Task: estimate the DFT-r2SCAN result for SrZn$_2$MoN$_4$ [I$\bar{4}$2m].
Answer: mean atomic volume 13.4 Å³ per atom

Q: What does DFT-r2SCAN give for Ti2W2Co2NiPt [Cmmm] (-0.5% biaxial strain in the (001) plane)?
A: The mean atomic volume is 13.4 Å³ per atom.

Task: estimate the r²SCAN+U result for CoRh$_2$GeO$_6$ [R3].
Answer: mean atomic volume 10.2 Å³ per atom

Task: estimate the DFT-HSE06 result for Ga4As2BiP [I-4].
Answer: mean atomic volume 24.2 Å³ per atom

Task: estimate the DFT-r2SCAN result for Co2ErSi2 [No. 139].
Answer: mean atomic volume 14.2 Å³ per atom
In the lab, Co2ErSi2 (I4/mmm) shows a volume of 14.56 Å³/atom (295 K, diffraction).

Q: What does DFT-r2SCAN give for Y3P2Se [Immm]?
A: The mean atomic volume is 23.2 Å³ per atom.

Task: estimate the DFT-r2SCAN result for ScAgAu$_2$Al$_2$ [P$\bar{3}$m1].
Answer: mean atomic volume 17.4 Å³ per atom

Q: What does PET-MAD-S 1.6 (machine-learned potential) give for Rb$_2$GeClBr$_5$ [I4mm] (+1.6% isotropic strain within the (001) plane)?
A: The mean atomic volume is 32.0 Å³ per atom.